Calculated properties

Crystal & Symmetry & Case & Theory & Remark & Result & measured \\
\hline
ZnZrNi$_{2}$ & P4/mmm & on the lattice of MgZrNi2 & HSE06 & - & lowest Γ-point phonon frequency excluding acoustic modes (imaginary reported as negative) 100.7 cm^-1 & - \\
PbC$_{2}$O$_{4}$·2H$_{2}$O & Pnma & - & r²SCAN+rVV10 & - & nearest-neighbour H–O distance 0.97 Å; nearest-neighbour C–O distance 1.25 Å; nearest-neighbour Pb–O distance 2.49 Å & - \\
Y$_{2}$Cu$_{2}$Te & P$\bar{6}$m2 & - & PBEsol & without LO-TO splitting & highest optical phonon frequency at Γ 244 cm^-1 & - \\
BaAu2GeSe2S2 & C2 & - & HSE06+SOC & - & Seebeck coefficient at zero doping and 900 K with 1/τ(E) ∝ DOS(E) 65 μV K⁻¹ & - \\
Mn4Co4Ni4GeSi3 & P4mm & - & r²SCAN & - & crystallographic density D$_{x}$ 7.74 g/cm³; E$_{compound}$ − E$_{competing}$ phases 22 meV/atom; cohesive energy 4.71 eV/atom; density of states at the Fermi level 0.31 per eV per atom & - \\
amorphous La–Hf–O (18.2 at.% La, 18.2 at.% Hf and 63.6 at.% O) & - & oxygen-site vacancy, mean over sites & HSE06 & this method missed its lab check; a learned potential made the glass & vertical defect level above E$_{v}$, charge state +2 to +1 4.93 eV; +2 → +1 charge transition level below the conduction band bottom, atoms fixed in the relaxed structure of charge state +2 0.35 eV; vertical defect level above E$_{v}$, charge state +1 to +2 2.46 eV; +1 → +2 charge transition level below the conduction band bottom, atoms fixed in the relaxed structure of charge state +1 2.88 eV; vertical defect level above E$_{v}$, charge state +1 to 0 4.88 eV; +1 → 0 charge transition level below the conduction band bottom, atoms fixed in the relaxed structure of charge state +1 0.46 eV & - \\
CeReB4 & Pbam & - & r²SCAN & - & density of states at the Fermi level with spin-orbit coupling 0.33 per eV per atom & - \\
Ag$_{3}$VSe$_{2}$S$_{2}$ & Cmm2 & - & r²SCAN & - & refractive index for light polarized along the a axis 2.408; n$_{b}$ 2.467; refractive index for light polarized along the c axis 2.414 & - \\
V5CrFe2 & I4/mmm & - & r²SCAN & - & unscreened Drude ħω_p 4.66 eV; lowest bare plasma energy over all polarisations 4.53 eV; lowest plasmon frequency 10.83 eV; α$_{s}$ (opaque sample) 40 %; fraction of daylight transmitted by a 10-nm-thick film 14 %; bandwidth of hyperbolic dispersion 0.00 eV & - \\
Sr$_{3}$Cu$_{4}$Sb$_{4}$ & Immm & - & r²SCAN & - & R at λ = 450 nm 49 %; R at λ = 550 nm 47 %; R at λ = 633 nm 45 %; R at λ = 650 nm 44 % & - \\
SrLaAuS3 & Cmcm & holes & HSE06+SOC & - & thermopower at 900 K for a doping level of 1e+18 cm⁻³ 748 μV K⁻¹; thermopower at 900 K for a doping level of 1e+19 cm⁻³ 550 μV K⁻¹; thermopower at 900 K for a doping level of 1e+20 cm⁻³ 354 μV K⁻¹; thermopower at 900 K for a doping level of 1e+21 cm⁻³ 176 μV K⁻¹ & - \\
Y-124 (Ba$_{2}$YCu$_{4}$O$_{8}$) & - & - & optB86b-vdW & - & volume 13.4 Å3/atom & volume = 13.42 Å³/atom (11 K, diffraction) \\
Rh$_{7}$Pd$_{6}$ & R$\bar{3}$m & - & r²SCAN & - & formation energy 0.24 eV/atom & - \\
ScAsO3 & R3m & - & HSE06 & - & theoretical bandgap 5.69 eV & - \\
Sr$_{2}$PdAuN & P4/mmm & on the lattice of Sr2PdCuN & HSE12 & - & theoretical bandgap 0.00 eV & - \\
Si$_{3}$CO$_{8}$ & C2 & - & SevenNet-0+D3(BJ) (machine-learned potential) & - & bulk modulus 54 GPa & - \\